Computed values

formula; space group; case; theory; remark; result; measured
CrB2; P63/mmc; -; r²SCAN; the magnetic order is undecided; "largest atomic moment 0.27 μB; magnetisation 0.00 T; size of the spin polarisation at Fermi level 0.00 %; lead of parallel spins over the best other order -3 meV per magnetic atom"; CrB2 (hexagonal C32 (AlB2-type), P6/mmm): ordered moment 0.5 μB (single crystal, for Cr, neutron scattering)
Mg2SnGeP4; I-4; electrons; r2SCAN + spin-orbit coupling; -; "Seebeck coefficient at 900 K (doping 1e+18 per cm³) -724 μV/K; Seebeck coefficient at 900 K (doping 1e+19 per cm³) -526 μV/K; Seebeck coefficient at 900 K (doping 1e+20 per cm³) -331 μV/K; Seebeck coefficient at 900 K (doping 1e+21 per cm³) -158 μV/K"; -